Calculated properties

compound; symmetry; system; theory; volume per atom [Å3/atom]; lab value
Ag2O; Pmmm; -; DFT-PBE; 15; Ag2O (Pn-3m): volume 17.50 Å³/atom (diffraction)
monoclinic NaGaI3Br; P2_1/c, no. 14; -; r2SCAN+rVV10; 37; -
trigonal BaPb(OH)6; P3, no. 143; -; DFT-r2SCAN; 12; -
cubic MgRuIrSi; F-43m, no. 216; -; DFT-r2SCAN; 13; -
monoclinic V3O7; P2_1/m, no. 11; -; r2SCAN+U; 15; -
half-Heusler MgPtSb; -; -; PET-OMAD-S (machine-learned potential); 21; -
rhombohedral Mg2Zn3Se5; R3m, no. 160; -; DFT-r2SCAN; 24; -
trigonal GeSi2; P3m1, no. 156; +1% uniaxial strain parallel to [0001]; PET-MAD-S 1.6 (machine-learned potential); 21; -
hexagonal SbPoCl; P6_3mc, no. 186; -; HSE06+D3; 30; -
NiSi8; R3m; -; DFT-r2SCAN; 18; -
orthorhombic Si2GeSn; Pmm2, no. 25; (001) biaxial strain, ε = +2.25%; DFT-PBEsol; 24; -
hexagonal AgBiF4; P-6, no. 174; -; DFT-HSE06; 14; -
WC-type NbN; -; -2% uniaxial strain parallel to [11-20]; CHGNet 0.3.0 (machine-learned potential); 11; unstrained NbN (P-6m2): volume 10.44 Å³/atom (diffraction)
hexagonal Pd2SbTe; P-6m2, no. 187; -; r2SCAN+rVV10; 21; -
cubic LaH2; -; (001) biaxial strain, ε = +2%; DFT-r2SCAN; 15; unstrained LaH2 (Fm-3m): volume 15.17 Å³/atom (diffraction)
rhombohedral Sb4Te2Se; R-3m, no. 166; -; DFT-PBEsol; 30; -
wurtzite SiGe; P63mc; -0.8% biaxial strain in the (0001) plane; DFT-PBEsol; 21; -
rock-salt SrSe; Fm-3m; -; PET-OMat-S (machine-learned potential); 31; volume 30.23 Å³/atom (diffraction)
trigonal W2Mo; P-3m1, no. 164; -; EAM (force field); 16; -
orthorhombic InNbO2Cl2; Amm2, no. 38; -; vdW-DF-cx; 21; -
cubic Cr6CSb2N; Fm-3m, no. 225; -; DFT-PBE; 12; -
tetragonal NaLiCl2; P4/mmm, no. 123; -; optB88-vdW; 20; -
rhombohedral CsKNb2O6; R3m, no. 160; -; DFT-r2SCAN; 14; -
SrAg2Si2; I4/mmm; -; PET-OMAD-S (machine-learned potential); 20; volume 20.11 Å³/atom (diffraction)